r2SCAN+rVV10 with HSE06 band edges gives zinc hexafluorostannate (011̄2) [R3̄] deposited on calcium fluoride (110) [Fm3̄m] a valence-band offset (film minus the substrate) of -3.35 eV and a conduction-band offset (film minus the substrate) of -6.52 eV.
r2SCAN meta-GGA gives Ag₃SeS (space group C2/m, no. 12) an average interband ε₂ between 800 and 2500 nm of 6.7.
vdW-DF-cx gives Y5PtTe4 (space group I4/mmm) (remark: doubtful) an average DOS within approximately ±0.2 eV of the Fermi level of 0.627 states/eV per atom.
DFT-LDA predicts that Co₅Ca (space group P6/mmm, no. 191) (remark: doubtful: it includes the strain energy of another functional's geometry) has an E_form of 0.16 eV per atom.
r2SCAN+rVV10 predicts that Ge₃Te₄ (space group R3̄m, no. 166) has an energy cost of exfoliation per unit area (ΔE_exf) of 23.4 meV/Å² and an E_exf (no vdW term) of 7.19 meV/Å².
r2SCAN with HSE06 band edges predicts that the molybdenum mononitride/beryllium telluride (001) contact (remark: this method failed a lab check: a barrier's change between two contacts on one III–V crystal; this method failed a lab check: a barrier's change between two nitrides or other such compounds on Si or Ge) has an n-type SBH of 2.08 eV and a p-type SBH of 0.328 eV.
r2SCAN meta-GGA gives Sn₄PtRuCa₂ (space group Amm2, no. 38) an ε1 at 633 nm of 4.9 and an imaginary permittivity ε″ at 633 nm of 15.
r2SCAN+rVV10 predicts that ferroelectric lithium metaniobate (-0.5% (0001) biaxial strain) has an atomic volume of 10.4 Å³/atom. In the lab, unstrained LiNbO3 (R3c) shows a volume of 10.62 Å³/atom (300 K, diffraction).
r2SCAN meta-GGA gives Ir₂Ti (space group C2/m, no. 12) an atomic volume of 14.5 Å³/atom.
r2SCAN meta-GGA gives KNaTiF6 (space group P312) an electric field gradient Vzz at K of -0.42 ×10²¹ V/m², an EFG asymmetry parameter η at the K site of 0.00, a K quadrupolar coupling constant CQ (absolute value) of 0.610 MHz, a highest-frequency K NQR line of 0.305 MHz, an electric field gradient Vzz at Na of 0.69 ×10²¹ V/m² and an EFG asymmetry parameter η at the Na site of 0.00.
r2SCAN+D3 predicts that EuLi₂GeS₄ (space group I4̄2m, no. 121) has a computed band gap Eg of 0.33 eV. Experimentally, it has a band gap of 2.54 eV (tetragonal).
SevenNet-0 (machine-learned potential) predicts that B₄N₂AsP (space group Pm, no. 6) (external pressure of 1.5 GPa) (remark: doubtful: it relaxed to a cell whose proportions differ from the given one's by over 8%) has a wavenumber of the lowest-lying optical phonon at the Brillouin zone centre (negative if imaginary) of 195.6 cm⁻¹.
MACE-MPA-0 (machine-learned potential) gives SnTlMn (space group I4mm, no. 107) an atomic volume of 23.5 Å³/atom.
r2SCAN meta-GGA predicts that Pt₄Pd₄Ir (space group I4/mmm, no. 139) has a magnetic moment of 0.44 μ_B/atom.
HSE06 hybrid DFT gives In₃Cu₄Ni₄Pd (space group P3m1, no. 156) an E_form of -0.07 eV per atom.
r2SCAN+U predicts that V₂O₃F₃ (space group P1, no. 1) has a shear modulus of 44.4 GPa, an E-modulus of 87.7 GPa, a Poisson's ratio ν of -0.01, a crystallographic density Dx of 3.43 g/cm^3, a bulk modulus of elasticity of 23.0 GPa and a Ranganathan–Ostoja-Starzewski anisotropy index of 1.7.
HSE06 hybrid DFT predicts that D022 tantalum trialuminide (-0.5% (100) biaxial strain) has a wavenumber of the lowest-lying optical phonon at the Brillouin zone centre (negative if imaginary) of 167.5 cm⁻¹.
r2SCAN meta-GGA gives BeZn₃Te₄ (space group P4̄3m, no. 215) (remark: signs depend on the cell's orientation) a second-harmonic generation coefficient d14 of 35.0 pm/V.
r2SCAN meta-GGA predicts that ZnBa₂SbO₆ (space group R3̄m, no. 166) has a max. atomic-sphere spin moment ms of 0.24 μ_B.
HISS gives C4H5N3O5 (space group P-1) (at 1 GPa) a computed band gap Eg of 3.93 eV.
r2SCAN+rVV10 predicts that ZnCuBr₃ (space group C2/m, no. 12) has an E above hull of 63 meV atom⁻¹, a crystal binding energy relative to isolated atoms of 2.74 eV per atom and a crystallographic density Dx of 4.64 g/cm^3.
DFT-LDA gives TbMnO3 (space group Pnma) (remark: 4f moments left out) a μ_spin(Mn) of 2.77 μ_B. Experimentally, it has an ordered moment of 3.95 μB (for Mn, the largest moment in an elliptical cycloid, at 12 K, by neutron diffraction, on a powder).
r2SCAN meta-GGA gives Cu₄La₄O₄Se₃S (space group P4mm, no. 99) a phonon contribution to the Helmholtz free energy (T = 50 K) of 35 meV atom⁻¹, a phonon contribution to the Helmholtz free energy (T = 100 K) of 30 meV atom⁻¹, a phonon contribution to the Helmholtz free energy (T = 200 K) of 10 meV atom⁻¹, a phonon contribution to the Helmholtz free energy (T = 298 K) of -20 meV atom⁻¹, a phonon contribution to the Helmholtz free energy (T = 600 K) of -155 meV atom⁻¹ and a phonon contribution to the Helmholtz free energy (T = 1000 K) of -392 meV atom⁻¹.
r2SCAN shifted to the HSE06 gap gives BiRbIF₃ (space group C2/m, no. 12) a n(589 nm) at 12° from c of 1.90, a refractive index at 589 nm in a direction 12° from the a axis of 1.96 and a refractive index along the b axis at 589 nm of 2.03.
r2SCAN meta-GGA gives Cu₂PtMgSc₄ (space group R3̄m, no. 166) an average partial charge on scandium by Bader partitioning of 1.44 e, an average partial charge on magnesium by Bader partitioning of 1.12 e, an average partial charge on platinum by Bader partitioning of -2.52 e and an average partial charge on copper by Bader partitioning of -2.18 e.
r2SCAN meta-GGA gives GaFeLa₃S₇ (space group P6₃, no. 173) an electric field gradient Vzz at La of 11.2 ×10²¹ V/m², an EFG asymmetry parameter η at the La site of 0.79, a La quadrupolar coupling constant CQ (absolute value) of 55.9 MHz, a highest-frequency La NQR line of 11.2 MHz, an electric field gradient Vzz at Fe of 15.5 ×10²¹ V/m² and an EFG asymmetry parameter η at the Fe site of 0.10.
r2SCAN meta-GGA predicts that In₃Pt₂PdMg₃ (space group P6̄2m, no. 189) has a ρλ product along the least favorable axis of 17.8 ×10⁻¹⁶ Ω m².
r2SCAN meta-GGA gives Pt₂FeO₆ (space group P3̄1m, no. 162) a DOS at EF of 0.43 per eV per atom.
r2SCAN meta-GGA gives AgPtBa₂ (space group Amm2, no. 38) an interband contribution to ε2 at 3 eV of 9.1 and an interband contribution to ε2 at 5 eV of 3.8.
r2SCAN, harmonic predicts that PtPd₂Nb (space group I4/mmm, no. 139) has a r2SCAN-calculated lowest optical vibrational frequency at Γ (minus sign for imaginary modes) of 120 cm⁻¹, a frequency of the top phonon branch at Γ at the r2SCAN level, ignoring LO-TO splitting of 207 cm⁻¹, a softest cell-doubling zone-boundary phonon in r2SCAN (imaginary frequencies given as negative) of 67 cm⁻¹, a frequency of the most unstable phonon mode from r2SCAN (negative, or 0 if all modes are stable) of 0 cm⁻¹, a highest r2SCAN phonon frequency of 218 cm⁻¹ and a centre of gravity of the r²SCAN vibrational density of states of 142 cm⁻¹.
HSE06 hybrid DFT predicts that GaInTe₃ (010) (space group P2₁/c, no. 14) (8.1 Å thin film) has a surface energy of 0.10 J/m2.
TPSS gives aluminium antimonide (space group R3̄m, no. 166) an atomic volume of 22.5 Å³/atom. Measurements on AlSb (F-43m) find a volume of 28.86 Å³/atom (diffraction).